Simulation summary

formula	space group	case	functional	result	experiment
Ba4LuRe2O12	R-3m	-	DFT-r2SCAN	electron occupation of the 5d subshell per rhenium atom 3.9; centre of gravity of the occupied Re 5d states with respect to the Fermi energy -7.03 eV; electron occupation of the 2p subshell per oxygen atom 4.9; centre of gravity of the occupied O 2p states with respect to the Fermi energy -4.63 eV	-
HgInAsSe	R3m, No. 160	-	DFT-HSE06	calculated direct band gap 0.18 eV; calculated E_gap with SO coupling 0.06 eV	-
Y2ZnAl2	C2/m	-	DFT-r2SCAN	slope of ln(magnetic moment) vs. ln(volume) 0.05; bulk modulus of elasticity 72.2 GPa	-
In2AlSb3	I-4m2	(116) surface	DFT-r2SCAN	specific surface energy 0.50 J m-2	-
silver bismuth selenide (Ag5BiSe4)	C2/m, No. 12	-	r2SCAN shifted to the HSE06 gap	calculated absorption threshold measured from the band-gap energy 0.80 eV; absorption threshold for vertical transitions at α = 10 μm⁻¹ 1.47 eV; optical absorption coefficient for vertical transitions at a wavelength of 589 nm 29 per μm; ideal solar cell efficiency for a 0.5 μm thick absorber with direct absorption only 5.5 %	-
Pr-Pt-Ga compound PrPtGa2	Cmcm, No. 63	-	DFT-r2SCAN	formation energy from the elements -0.95 eV per atom	-
Ta8V	I4/mmm	-	r2SCAN-L	calculated electronic band gap 0.00 eV	-
C5H4BF3N2O3	Pca21	-	r2SCAN+rVV10	volume per atom 10.7 Å³ per atom	volume = 11.24 Å³/atom (173 K, diffraction)
tin hydride (SnH8)	I-4m2, No. 119	under an applied pressure of 1 GPa	DFT (LDA)	average electron effective mass 0.33 m_e	-
Sr-Ag-In compound Sr6AgIn5	Cmmm, No. 65	-	DFT-r2SCAN	ε″ (interband, 3 eV) 5.6; ε″ (interband, 5 eV) 4.3	-
V-W-Fe compound VWFe2	P4/mmm, No. 123	-	DFT-r2SCAN	bulk modulus B 179 GPa	-
MoRu6Ga5	Immm	-	DFT-r2SCAN	avg. Im ε_inter for λ from 800 to 2500 nm 32	-
K2AgClF6	P-1, No. 2	-	DFT-r2SCAN	average electron effective mass 4.60 m_e	-
La-Mg-Ag compound La2Mg3Ag2	C2/m, No. 12	-	DFT-r2SCAN	formation energy from the elements -0.24 eV per atom	-
potassium indium aluminum chloride (KInAl2Cl8)	R-3, No. 148	-	r2SCAN+rVV10	shortest Al–Cl bond length 2.14 Å; shortest In–Cl bond length 3.28 Å; shortest K–Cl bond length 3.30 Å	-
Y2PdPt3Ge4	P-4m2	-	DFT-r2SCAN	volume per atom 18.4 Å³ per atom	-
sodium dysprosium chloride (Na3DyCl6)	P2_1/c, No. 14	-	r2SCAN+rVV10	shear modulus μ 12.0 GPa; Young's modulus 31.0 GPa; Poisson's ratio 0.29; crystallographic density D_x 3.04 g/cm³; bulk modulus of elasticity 24.6 GPa; universal elastic anisotropy index 0.44	-
DyHoO2Te	P2_1/m, No. 11	-	DFT-r2SCAN	average electron effective mass 0.65 m_e	-
Sr4SiAs4	P4_2/nmc, No. 137	-	r2SCAN+rVV10 shifted to the HSE06 gap	ordinary index n_o at 589 nm (E ⊥ c) 3.48; index of refraction for c-polarized light (589 nm) 3.41	-
Mn-Pt-Sn compound MnPt6Sn	P4/mmm, No. 123	-	DFT-r2SCAN	slope of ln(magnetic moment) vs. ln(volume) 0.57; bulk modulus of elasticity 221 GPa	-
barium magnesium telluride (BaMgTe2)	I-42d, No. 122	-	r2SCAN+rVV10	formation energy from the elements -1.46 eV per atom	-
strontium silver fluoride (Sr3AgF7)	Cmcm, No. 63	-	DFT-r2SCAN	average second-order on-site IFC of Ag atoms 69 N/m; average second-order on-site IFC of Sr atoms 129 N/m; average second-order on-site IFC of F atoms 70 N/m	-
Sc-Ru-Pd-Ga compound Sc3RuPd2Ga3	P-62m, No. 189	-	DFT-r2SCAN	R at λ = 450 nm 48 %; R at λ = 550 nm 46 %; R at λ = 633 nm 45 %; R at λ = 650 nm 44 %	-
Cd2Zn2Te3Se (101) surface	C2, No. 5	Cd2Zn2Te3Se termination above Cd2Zn2Te3Se, from the bulk band edges	r2SCAN+rVV10	E_vac − E_CBM 4.21 eV	-